DFT results

LaYGaSn (No. 38) by DFT-r2SCAN → ΔEf -0.8 eV/atom
SrMg2Zn2Si2 (No. 166) by DFT-r2SCAN → bare plasma frequency ωpl 4.94 eV, root mean square (RMS) electron velocity on the Fermi surface 8.91 ×10⁵ m/s, ρλ 18.8 ×10⁻¹⁶ Ω m², lowest plasma frequency ωp 2.29 eV, ωp,max 5.83 eV, ρ0λ along the best axis 13.7 ×10⁻¹⁶ Ω m²
Ba2Ag2Pd2Sb3 (No. 119) by MS2 (remark: doubtful: it includes the strain energy of another functional's geometry) → ΔEf -0.7 eV/atom
NdOBr(001) on top of Zn2SnO4(010) [spinel (110)] by r²SCAN+rVV10 with HSE06 band edges (remark: 4f levels left out) → valence band offset ΔEv (positive if lower in Zn2SnO4) -1.56 eV, conduction band offset ΔEc (positive if lower in Zn2SnO4) 1.12 eV
V2SnC (No. 166) by DFT-r2SCAN → L* value 75, CIELAB a* (+ red, − green) 2, CIELAB b* (+ yellow, − blue) 0.00, C*ab 2
Nd2Zr3O9 (P-1) by DFT-HSE06 (remark: 4f levels left out) → calculated Eg 5.2 eV
RbK5Te3 (No. 15) by r²SCAN+rVV10 → electric field gradient (EFG) Vzz at rubidium nuclei -0.103 ×10²¹ V/m², ηQ(Rb) 0.88, magnitude of e²qQ/h at the Rb site 0.332 MHz, highest Rb NQR frequency 0.186 MHz
Sr3In2O5Te (No. 123) by SevenNet-l3i5 (machine-learned potential) → ΔEf -2.0 eV/atom
SnSi3O8 (No. 5) by DFT-PBEsol → Voigt–Reuss–Hill shear modulus 22.54 GPa, isotropic Young's modulus in the Voigt–Reuss–Hill (VRH) scheme 38.68 GPa, longitudinal sound speed in the polycrystalline material 3.700 km/s, speed of sound (shear waves, polycrystal) 2.774 km/s, Debye temperature ΘD from the average sound velocity 354.7 K
HgGeSe(100) slab (No. 31), 9.7 Å thick film by HLE17 → surface IP 5.8 eV
Cs2HgSb4S8 (No. 2) by r²SCAN+rVV10 → atomic volume 30 A^3/atom; vs expt.: volume = 30.05 Å³/atom (296 K, diffraction)
Ti2VO3(PO4) (No. 1) by r²SCAN+U → formation energy relative to the convex hull 57 meV per atom, crystal density 3.67 g/cc
SrCa5Bi6 (No. 10) by r²SCAN+rVV10 → electric field gradient (EFG) Vzz at strontium nuclei 2.50 ×10²¹ V/m², ηQ(Sr) 0.86, magnitude of e²qQ/h at the Sr site 18.4 MHz, highest Sr NQR frequency 2.88 MHz
LaPt4P6 (C2/c) by DFT-r2SCAN → ΔEf -0.9 eV/atom
Sr3AlSb2P (Cmce) by DFT-HSE06 → calculated Eg 1.2 eV
Ta2Au (P42/mnm) by DFT-r2SCAN → shear elastic modulus 95 GPa, E-modulus 248 GPa
SrInAlTe4 (P4/nbm), electrons by r²SCAN+SOC (remark: The undoped crystal's own electrons and holes change the coefficient by 10 μV/K or more up to 10¹⁸ per cm³ at 900 K, and the second set's often at heavier doping and lower temperature too. Those values hang on the gap, and on giving electrons and holes the same relaxation time. r2SCAN usually makes a gap too narrow. HSE06 gives these bands a gap of 1.27 eV) → Seebeck coefficient at 600 K and a carrier concentration of 1e+18 cm⁻³ -426 μV/K, Seebeck coefficient at 600 K and a carrier concentration of 1e+19 cm⁻³ -237 μV/K, Seebeck coefficient at 600 K and a carrier concentration of 1e+20 cm⁻³ -105 μV/K
CsGdCdSe3 (No. 63) by AM05 → lattice parameter a 4.285 angstrom, unit cell dimension b 16.155 angstrom, unit cell dimension c 11.104 angstrom; vs expt.: a = 4.278, b = 15.832, c = 11.155 Å (153 K, diffraction, on the paper's own axes)
LaMnPdSb2 (No. 129) by LDA+SOC → net spin moment 0.6 μB per atom
Hf2Pd2Ge (P4/mbm) by DFT-r2SCAN → germanium 4p occupation number per atom 3.0, occupied Ge 4p band center relative to the Fermi level -3.32 eV
amorphous Ge18In16Se37S29 by r²SCAN+rVV10 (remark: a learned potential made the glass; this method failed its lab check; its conductivities tend to be low) → thermal conductivity (Allen-Feldman, 100 K) 0.149 W m⁻¹ K⁻¹, thermal conductivity (Allen-Feldman, 150 K) 0.161 W m⁻¹ K⁻¹, thermal conductivity (Allen-Feldman, 200 K) 0.167 W m⁻¹ K⁻¹, thermal conductivity (Allen-Feldman, 250 K) 0.170 W m⁻¹ K⁻¹, thermal conductivity (Allen-Feldman, 400 K) 0.173 W m⁻¹ K⁻¹, thermal conductivity (Allen-Feldman, 500 K) 0.174 W m⁻¹ K⁻¹
Ba4SrBi3O12 (No. 12) by DFT-r2SCAN → bare plasma frequency ωpl 1.83 eV, root mean square (RMS) electron velocity on the Fermi surface 6.06 ×10⁵ m/s, ρλ 89.0 ×10⁻¹⁶ Ω m², lowest plasma frequency ωp 0.12 eV, ωp,max 2.29 eV, ρ0λ along the best axis 57.3 ×10⁻¹⁶ Ω m²
BaNb2O4 (No. 57), H interstitial by DD-RSH-CAM (remark: further charges may be stable) → transition level ε(+1/-1) measured from the VBM 0.05 eV, transition level ε(+1/-1) measured down from the CBM 1.52 eV
C7H2BrF4NO (No. 2) by r²SCAN+rVV10 → NN H–O separation 0.99 angstrom, NN C–H separation 1.09 angstrom, NN C–N separation 1.28 angstrom, NN C–F separation 1.33 angstrom, C–C nearest-neighbor distance 1.38 angstrom, NN C–Br separation 1.86 angstrom